1. Li5BiF8 [C2/m, monoclinic]: SevenNet-0 (machine-learned potential) lowest optical phonon at the zone centre (negative if imaginary) -86.13 cm⁻¹
2. amorphous (Y2O3)0.369(Ta2O5)0.197(TiO2)0.361(Sc2O3)0.074: r2SCAN+rVV10 (remark: a learned potential made the glass; this method failed its lab check; its conductivities tend to be low) Allen-Feldman thermal conductivity (100 K) 0.433 W/(m K), Allen-Feldman thermal conductivity (150 K) 0.606 W/(m K), Allen-Feldman thermal conductivity (200 K) 0.730 W/(m K), Allen-Feldman thermal conductivity (250 K) 0.818 W/(m K), Allen-Feldman thermal conductivity (400 K) 0.957 W/(m K), Allen-Feldman thermal conductivity (500 K) 1.00 W/(m K)
3. V6MoCr [Cmmm, orthorhombic]: r2SCAN + SOC magnetic anisotropy constant 0.095 MJ/m³, magnetic anisotropy energy 0.021 meV per magnetic atom
4. Sc4Al3N7 [R3m]: PET-OMat-S (machine-learned potential) bulk modulus 213 GPa
5. PbSc3Te6 [R-3, rhombohedral], spin-orbit: if heavy: Ziman's formula (on r2SCAN's electron-phonon coupling, with PBEsol's spin-orbit correction) rise of the phonon-limited resistivity with temperature at 300 K in r2SCAN, with any correction for spin-orbit coupling 0.352 % per K
6. Ta4W4CuRu [Cmmm]: PBEsol+DMFT largest lasting moment of a d shell in the paramagnet 0.000 μB, largest instantaneous moment of a d shell 1.514 μB, mass enhancement of the quasiparticles 1.013
7. Ba2ThF8 [I4/mmm, tetragonal]: DFT-r2SCAN mean Bader basin volume (Ba) 24.9 Å³, mean Bader basin volume (Th) 17.3 Å³, mean Bader basin volume (F) 16.4 Å³
8. film of BeCu on 4H-SiC(000-1): r2SCAN with HSE06 band edges (remark: this method failed its lab check) electron barrier 1.95 eV, hole barrier 1.18 eV
9. CdZn3Se2Te2 [Cm], +3.6% biaxial strain in the (001) plane: DFT-r2SCAN lowest optical phonon at the zone centre (negative if imaginary) 42.18 cm⁻¹
10. V4SnC2Se [P-6m2]: DFT-r2SCAN volume 12.9 Å³ per atom
11. AgCuCdGeSe4 [I-4, tetragonal], aluminum replacing germanium (Al(Ge)), optimal growth conditions for forming the defect: r2SCAN+rVV10 with HSE06 band edges formation energy with Fermi level at valence band top (charge 0) 0.87 eV, formation energy with Fermi level at valence band top (charge -1) 0.92 eV
12. Sc8Si3Te4S [R-3m, rhombohedral]: DFT-r2SCAN electrons per atom (filled shells, Te 5p) 4.7, band centre from the Fermi level (filled shells, Te 5p) -3.82 eV, electrons per atom (filled shells, S 3p) 4.8, band centre from the Fermi level (filled shells, S 3p) -5.08 eV
13. film of ZrSi2 on AlAs(001): DFT-r2SCAN interface energy 0.0513 J/m²
14. Zr2RhAl3 [P6_3/mmc, hexagonal]: DFT-r2SCAN nearest neighbours (Rh–Al) 2.60 Å, nearest neighbours (Zr–Al) 3.04 Å
15. Cs2PaPu2Se6 [C2/m]: r2SCAN+rVV10 mean Bader basin volume (Cs) 39.2 Å³, mean Bader basin volume (Pa) 21.5 Å³, mean Bader basin volume (Pu) 21.9 Å³, mean Bader basin volume (Se) 38.6 Å³
16. Sr2IrZn3Ge4 [P-4m2, tetragonal]: DFT-r2SCAN reflectance (450 nm) 55 %, reflectance (550 nm) 45 %, reflectance (633 nm) 54 %, reflectance (650 nm) 57 %
17. Tl2SeO4 [Pnma]: DFT-r2SCAN vibrational free energy (50 K) 49 meV/atom, vibrational free energy (100 K) 42 meV/atom, vibrational free energy (200 K) 16 meV/atom, vibrational free energy (298 K) -19 meV/atom, vibrational free energy (600 K) -164 meV/atom, vibrational free energy (1000 K) -411 meV/atom
18. MgIr4Zn2Ga [P4/mmm]: DFT-HSE06 density of states within about 0.2 eV of the Fermi level 0.251 states/eV per atom
19. BaSr2CaPd [P4/mmm]: DFT-r2SCAN nearest neighbours (Ca–Pd) 2.94 Å, nearest neighbours (Sr–Pd) 3.06 Å, nearest neighbours (Ba–Sr) 4.25 Å
20. BaSrAuSi3 [Fmmm, orthorhombic]: DFT-r2SCAN magnetic moment 0.00 μB per atom
21. Sc8CTe4S3 [R-3m, rhombohedral]: DFT-r2SCAN reflectance (450 nm) 28 %, reflectance (550 nm) 31 %, reflectance (633 nm) 36 %, reflectance (650 nm) 36 %
22. La2Pt3InAl4 [P-4m2]: DFT-r2SCAN resistivity times mean free path along worst axis 39.1 ×10⁻¹⁶ Ω m²
23. RuO2 [P4_2/mnm, tetragonal]: SCAN+rVV10 volume 10.3 Å³ per atom; vs measured: volume 10.46 Å³/atom (diffraction)
24. LaInGe [P3m1, trigonal]: DFT-r2SCAN absorption of a small sphere in water (400 to 700 nm) 11 μm²/μm³, absorption of a small sphere in water (700 to 1350 nm) 4.9 μm²/μm³
25. V2W(01-12) surface [P-3m1, trigonal]: DFT-r2SCAN work function 4.43 eV
26. KAuS [Cmcm]: r2SCAN+rVV10 and r2SCAN mean longitudinal polar phonon 18 meV
27. Hf4C3N [Pm-3m, cubic]: DFT-r2SCAN states at Fermi level with spin-orbit coupling 0.16 per eV per atom, cohesive energy with spin-orbit coupling 7.81 eV/atom
28. LaScS3 [Pnma, orthorhombic], holes: HSE06 + SOC highest power factor over relaxation time (with a coefficient of at least 100 microvolt per K, 300 K) 3.6 ×10¹⁰ W/(m K² s), highest power factor over relaxation time (with a coefficient of at least 100 microvolt per K, 600 K) 17 ×10¹⁰ W/(m K² s)
29. Lu2PoS2 [Immm, orthorhombic]: r2SCAN shifted to the HSE06 gap + SOC refractive index at long wavelengths 2.70, electronic permittivity 7.27, refractive index at 589 nm 3.28, birefringence at long wavelengths 0.434, birefringence at 589 nm 1.004, onset of direct absorption at 1 per μm 2.19 eV
30. B33 TiNi: DFT-r2SCAN permittivity at 633 nm (ε1) 2.3, permittivity at 633 nm (ε2) 22
31. Ti6Ni16Ge7 [Fm-3m]: DFT-r2SCAN volume 12.4 Å³ per atom
32. CaPbVCl6 [P-31c, trigonal]: r2SCAN+U+rVV10 nearest neighbours (V–Cl) 2.50 Å, nearest neighbours (Ca–Cl) 2.71 Å, nearest neighbours (Pb–Cl) 2.89 Å